Simulation summary

compound & symmetry & case & experiment & functional & remark & result \\
\hline
cubic Lu$_2$NiZn & Fm$\bar{3}$m & - & - & PET-OMat-S (machine-learned potential) & - & compression modulus 83 GPa \\
monoclinic As$_2$Se$_2$S & C2/m & - & - & r2SCAN+rVV10 & - & electron effective mass 0.21 mₑ \\
monoclinic Mg$_2$Cu$_4$Zn$_3$ & C2/m & - & - & DFT-r2SCAN & - & formation energy -0.07 eV/atom \\
trigonal MgSbAsO$_6$ & P$\bar{3}$1c & at 600 kelvin & - & DFT-r2SCAN & - & ω at 50% κ$_{ph}$ accumulation (100 nm grains) 114 cm-1; ω at 90% κ$_{ph}$ accumulation (100 nm grains) 332 cm-1 \\
triclinic BaAg(SO$_4$)$_2$ & P$\bar{1}$ & - & - & DFT-r2SCAN & - & energy above the ground-state hull 25 meV per atom; atomisation energy per atom 4.50 eV/atom; density ρ 4.44 g cm⁻³ \\
PbAcCuS3 & P21/m & - & - & r2SCAN+rVV10 shifted to the HSE06 gap & - & long-wavelength limit of the optical refractive index n$_∞$ 2.65; ion-clamped dielectric constant 7.00; refractive index at a wavelength of 589 nm 2.84; zero-frequency electronic birefringence Δn(0) 0.039; refractive-index anisotropy at 589 nm 0.070; direct optical absorption onset E$_{onset}$ at 1 μm⁻¹ 2.67 eV \\
tetragonal Cs$_5$CoSO$_2$ & P4/mmm & - & - & PBEsol+SOC & - & maximum spin magnetic moment on a single atom 1.714 μB; max. abs. orbital moment on a single atom 0.028 μB \\
orthorhombic La$_2$AgAuZn$_4$ & Amm2 & - & - & DFT-r2SCAN & - & atomic volume 20.7 Å^3/atom \\
stannite copper cadmium tin sulfide & I$\bar{4}$2m & holes & - & r2SCAN + SOC & The undoped crystal's own electrons and holes change the coefficient by 10 μV/K or more up to 10¹⁸ per cm³ at 300 K, up to 10¹⁹ at 600 K and up to 10²⁰ at 900 K, and the second set's often at heavier doping and lower temperature too. Those values, of which some even have their sign reversed, hang on the gap, and on giving electrons and holes the same relaxation time. r2SCAN usually makes a gap too narrow. HSE06 gives these bands a gap of 1.07 eV & thermoelectric power at 900 K and a carrier density of 1e+18 cm⁻³ -97 μV K⁻¹; thermoelectric power at 900 K and a carrier density of 1e+19 cm⁻³ 12 μV K⁻¹; thermoelectric power at 900 K and a carrier density of 1e+20 cm⁻³ 328 μV K⁻¹; thermoelectric power at 900 K and a carrier density of 1e+21 cm⁻³ 177 μV K⁻¹ \\
rhombohedral KSr$_3$BiO$_6$ & R$\bar{3}$c & - & - & DFT-r2SCAN & - & electron effective mass 0.49 mₑ \\
rhombohedral Hf$_{14}$Zr$_2$C$_9$ & R$\bar{3}$m & - & - & DFT-r2SCAN & - & rms Fermi velocity 2.64 10⁵ m/s; plasma frequency along the a axis 2.03 eV; plasma frequency ω$_p$ along b 2.03 eV; ω$_p$ (E ∥ c) 1.79 eV; ω$_p$,mid/ω$_p$,min 1.1 \\
cubic Cs$_2$SrTiCl$_6$ & Fm$\bar{3}$m & - & - & r2SCAN+U+rVV10 shifted to the HSE06 gap & - & direct optical absorption onset E$_{onset}$ at 10 μm⁻¹ 6.34 eV; absorption coefficient at 589 nm from direct transitions 0.00 per μm; theoretical maximum power conversion efficiency of a 0.5 μm thick solar cell from direct absorption 1.1 % \\
monoclinic SrIn$_2$I$_4$ & C2/m & at a pressure of 2 GPa & - & DFT-PBEsol & without LO-TO splitting & highest phonon wavenumber at q = 0 (without LO–TO splitting) 143 cm-1 \\
tetragonal AgCu$_2$NbSe$_4$ & P$\bar{4}$2m & - & - & r2SCAN + SOC & - & undoped a-axis Seebeck coefficient at 900 K 25 μV K⁻¹; thermopower S (undoped, c direction, 900 K) 389 μV K⁻¹ \\
LiMg4Ru2H13 & P63/mmc & - & - & DFT-r2SCAN & - & ratio of bulk modulus to shear modulus 1.44; longitudinal acoustic velocity 6.46 km s⁻¹; v$_t$ 3.88 km s⁻¹; average sound velocity 4.29 km s⁻¹; θ$_{Debye}$ 623 K; minimum lattice thermal conductivity 1.9 W/(m·K) \\
tetragonal MgLi$_2$SnSe$_4$ & I$\bar{4}$ & - & MgLi2SnSe4 (orthorhombic diamond-like, Pmn21): band gap = 2.62 eV (powder, 300 K, UV-vis-NIR diffuse reflectance) & DFT-HSE06 & - & calculated energy gap 2.82 eV \\